{"formula": "orthorhombic vanadium manganese silicide (V₂MnSi₆)", "sg": "C222", "case": "j: 0.95, double counting: fixed, kelvin: 600", "xc": "r²SCAN+DMFT at 600 K with J = 0.95 eV and a fixed double counting, paramagnetic", "paramagnet's gap by DMFT [eV]": 0.0, "mass enhancement by DMFT": 1.44, "electronic heat capacity coefficient γ by DMFT, per formula unit [mJ/(mol K²)]": 19.4, "paramagnet's largest lasting local moment along one axis by DMFT [μB]": 0.48, "largest instantaneous local moment along one axis by DMFT [μB]": 1.95}
{"formula": "orthorhombic zirconium iron germanide (ZrFe₆Ge₆)", "sg": "Immm", "xc": "r²SCAN", "mean Bader basin volume (Zr) [Å³]": 14.0, "mean Bader basin volume (Fe) [Å³]": 11.4, "mean Bader basin volume (Ge) [Å³]": 16.4}
{"formula": "rhombohedral NiTi(PO₄)₂", "sg": "R3", "xc": "r²SCAN+U shifted to the HSE06 gap", "refractive index at 589 nm (across c)": 1.89, "refractive index at 589 nm (along c)": 1.91}
{"formula": "Ti3VCo2", "sg": "P4/mmm", "xc": "r²SCAN", "absorption of a small sphere in water (400 to 700 nm) [μm²/μm³]": 9.3, "absorption of a small sphere in water (700 to 1350 nm) [μm²/μm³]": 4.5}
{"formula": "hexagonal Lu₂TeSeH₂", "sg": "P6̄m2", "case": "superlattice, 1/1 stacking", "xc": "PET-OMat-S (machine-learned potential)", "volume [Å³ per atom]": 17.0}
{"formula": "Sr6Si2O", "sg": "P21/c", "case": "(010) surface, ending in Sr over Sr and Si", "xc": "r²SCAN", "outer atoms move out from slab middle (Sr) [Å]": -0.16}
{"formula": "K2Mn3S4", "sg": "P2/c", "xc": "r²SCAN", "elastic constant (C46) [GPa]": -5.9}
{"formula": "hexagonal titania (TiO₂)", "sg": "P6₂22", "case": "P3221 starting geometry", "experimental value": "TiO2 (P42/mnm): volume 10.41 Å³/atom (diffraction)", "xc": "Buckingham (force field)", "volume [Å³ per atom]": 21.4}
{"formula": "TiFe2Al", "sg": "Fm-3m", "xc": "PET-OMat-S (machine-learned potential)", "energy of formation [eV per atom]": -0.45}
{"formula": "monoclinic rubidium titanium bromide (RbTi₂Br₉)", "sg": "P2/c", "case": "barium dopant on a rubidium site (Ba_Rb)", "xc": "r²SCAN+rVV10 with HSE06 band edges", "zero phonon line (hole capture at charge 0) [eV]": 1.89, "relaxation energy (hole capture at charge 0) [eV]": 0.31, "mean phonon energy (hole capture at charge 0) [meV]": 30, "lower bound on the Huang Rhys factor (hole capture at charge 0)": 10.2, "classical barrier to nonradiative capture (hole capture at charge 0) [eV]": 2.03, "emission peak if radiative (hole capture at charge 0) [eV]": 1.58}
{"formula": "titanium dioxide (112) [I4₁/amd] covered by gallium phosphide (100)", "xc": "r²SCAN+rVV10", "work of separation [J/m²]": 1.43, "shortest distance across [Å]": 1.94, "interface dipole [eV]": 0.52}
{"formula": "trigonal strontium aluminum niobium oxide (Sr₃Al₂NbO₉)", "sg": "P3̄m1", "case": "(0001)-oriented surface, Al-terminated, with SrO₃ beneath", "xc": "r²SCAN", "work function [eV]": 1.96}
{"formula": "tetragonal ruthenium niobium oxide (RuNbO₄)", "sg": "I4₁md", "xc": "r²SCAN", "magnetisation [T]": 0.17, "spin polarisation at Fermi level [%]": -100}
{"formula": "Pt5CuP", "sg": "P4/mmm", "xc": "PET-MAD-S 1.6 (machine-learned potential)", "lowest optical phonon at the zone centre (negative if imaginary) [cm⁻¹]": 55.02}
{"formula": "tetragonal sodium terbium oxide (NaTbO₂)", "sg": "I4₁/amd", "xc": "r²SCAN", "mean on site force constant (Na) [N/m]": 75, "mean on site force constant (Tb) [N/m]": 241, "mean on site force constant (O) [N/m]": 143}
{"formula": "trigonal titanium copper phosphide (TiCu₂P₂)", "sg": "P3̄m1", "xc": "r²SCAN", "reflectance (450 nm) [%]": 55, "reflectance (550 nm) [%]": 52, "reflectance (633 nm) [%]": 52, "reflectance (650 nm) [%]": 52}